Simulation summary

Tl3NdSb2Se6 [C2/m, monoclinic]; r2SCAN+rVV10 shifted to the HSE06 gap (remark: 4f levels left out); computed absorption onset relative to the band gap 0.38 eV; direct absorption onset at α = 10 μm⁻¹ 1.85 eV; direct optical absorption coefficient α at λ = 589 nm 22 per μm; photovoltaic efficiency limit of a 0.5 μm film from direct optical transitions 23.0 %
Hf2ZrO6 [C2/m, monoclinic]; r2SCAN0; computed smallest direct gap 7.53 eV; volumetric mass density 6.95 g/cm^3; energy above the lowest-energy combination of other phases 93 meV/atom
Fm-3m Al(111) on Pnma BaCO3(100); r2SCAN+rVV10 with HSE06 band edges (remark: this method failed a lab check: a barrier's change between two metals on one substrate); φ_Bn 2.19 eV; φ_Bp 4.08 eV
Ni3(BO3)2 [Pnnm, orthorhombic]; r2SCAN+U; total magnetic moment per atom 0.0 μ_B/atom
Ba2Cu3AuSb4 [P-4m2, tetragonal]; r2SCAN; formation enthalpy -0.6 eV atom⁻¹
rock-salt PbTe; HSE06 + SOC; intrinsic Seebeck coefficient at 300 K -46 μV K⁻¹; intrinsic Seebeck coefficient at 600 K -34 μV K⁻¹; intrinsic Seebeck coefficient at 900 K -14 μV K⁻¹
Ag3AsO4 [R3c, rhombohedral]; r2SCAN; computed smallest direct gap 0.51 eV [measured: Ag3AsO4 (P-43n): band gap = 1.6 eV (powder)]
TiSnO4 [Cm, monoclinic], native O interstitial; r2SCAN with HSE06 band edges (remark: further charges may be stable); charge-state transition level (0/2−) referenced to the VBM 2.37 eV; charge-state transition level (0/2−) under the CBM 1.30 eV